Simulation summary

NaAgIn2S4 (space group I-4) | MACE-MPA-0+D3(BJ) (machine-learned potential) | elastic constant C44: 18.75 GPa | Poisson's ratio (Hill average): 0.387 | longitudinal speed of sound in a polycrystal: 3.841 km/s | transverse speed of sound in a polycrystal: 1.652 km/s | elastic Debye temperature: 189.2 K
H4SY2 (space group #166) | HSE | calculated least direct gap: 2.11 eV | calculated band gap with spin-orbit coupling: 1.87 eV
diaspore (AlO(OH)) (space group Pnma) | optB86b-vdW | isotropic shear modulus: 117 GPa | isotropic Young's modulus: 281 GPa | isotropic Poisson's ratio: 0.197 | elastic constant C11: 333 GPa | elastic constant C12: 89.7 GPa | elastic constant C13: 77.9 GPa [experimental value: shear modulus 117.2 GPa (by Brillouin spectroscopy, on a single crystal)]
Mn5O12Si3 (space group #88) | r2SCAN+U shifted to the HSE06 gap | refractive index at long wavelengths: 1.91 | electronic permittivity: 3.64 | refractive index at 589 nm: 1.96 | birefringence at long wavelengths: 0.022 | birefringence at 589 nm: 0.030 | Abbe number: 16
monoclinic HfO2, V_Hf-mediated Sr_Hf diffusion, q = -6 | RPA+ on HSE06's orbitals (remark: The guest and the vacancy have formal charges of one sign, so they may repel, and be kept together only by the definition; this method missed its lab check) | migration barrier (within the (1 0 0) plane): 3.46 eV
YWB4 (space group Pbam), B vacancy, site 4h at 0.21 0.81 0.5 | r2SCAN with HSE06 band edges (remark: further charges may be stable) | transition level above valence band (+1/0): 0.18 eV | transition level below conduction band (+1/0): 0.24 eV
Mg7Ni2In2 (space group Immm) | r²SCAN | width of hyperbolic range: 0.00 eV | mean interband ε2 from 800 to 2500 nm: 35
CaPdSb2 (space group Cmcm) | r2SCAN+rVV10 | reflectance (450 nm): 42 % | reflectance (550 nm): 47 % | reflectance (633 nm): 52 % | reflectance (650 nm): 52 %
Ba2Bi2PSc2 (space group #139) | r2SCAN+rVV10 (remark: metallic, and in good metals electrons carry most of the heat) | bulk over shear modulus: 1.65 | longitudinal sound speed: 3.64 km/s | transverse sound speed: 2.11 km/s | mean sound speed: 2.34 km/s | Debye temperature: 219 K | minimum lattice thermal conductivity: 0.43 W/(m K)
MnSbV (space group #216) | r²SCAN | sizes of spin moments (with spin-orbit coupling, V): 2.19 μB | sizes of spin moments (with spin-orbit coupling, Mn): 3.28 μB | net spin moment (with spin-orbit coupling): 0.91 μB per formula unit
AlCuSrZn2 (space group #44) | r²SCAN | interband ε2 (0.5 eV): 48 | interband ε2 (0.75 eV): 25 | interband ε2 (1 eV): 33 | interband ε2 (1.25 eV): 28 | interband ε2 (1.5 eV): 29 | interband ε2 (2 eV): 13
AgCaF6In (space group #102) | r²SCAN | largest shear thickness coupling k2: 0.1 % | largest clamped film e31f: 0.05 C/m² | largest harvesting figure: 0.04 GPa